First-principles data

Gd5Pd2Bi [I4/mcm] was studied in r²SCAN, where its volume equals 27.1 Å³/atom. Within GFN1-xTB (tight binding), Ga2Al3As5 [I-4m2] is found to have a volume of 22.6 Å³/atom. Within r²SCAN, D022 NbAl3 [I4/mmm] is found to have a volume of 15.8 Å³/atom. Ti2Ag [I4/mmm] was studied in LDA, where its volume equals 16.0 Å³/atom. Within r²SCAN, ZnCS3 [R-3c, No. 167] is found to have a volume of 17.2 Å³/atom. Within SCC-DFTB (tight binding), elemental silver [Fm-3m, No. 225] ((001)-plane biaxial strain: +0.75%) is found to have a volume of 19.3 Å³/atom. Experimentally, unstrained Ag (Fm-3m) has a volume of 17.05 Å³/atom (293 K, diffraction). Mn2Cl3 [F-43m] was studied in r²SCAN, where its volume equals 26.6 Å³/atom. Within r2SCAN+U+rVV10, Cr(OH)2F·H2O [P2_1, No. 4] is found to have a volume of 8.2 Å³/atom. Within r2SCAN+rVV10, Rb2AuNbS4 [P2_1/m, No. 11] is found to have a volume of 28.9 Å³/atom. CsCl-type YPd was studied in r²SCAN, where its volume equals 21.4 Å³/atom. Within PBE+D3, face-centered cubic gold (at a pressure of 2 GPa) is found to have a volume of 17.0 Å³/atom. Experiment gives Au (Fm-3m) at ambient pressure a volume of 16.88 Å³/atom (293 K, diffraction). HfVMoN [P4/nmm, No. 129] was studied in r²SCAN, where its volume equals 13.3 Å³/atom.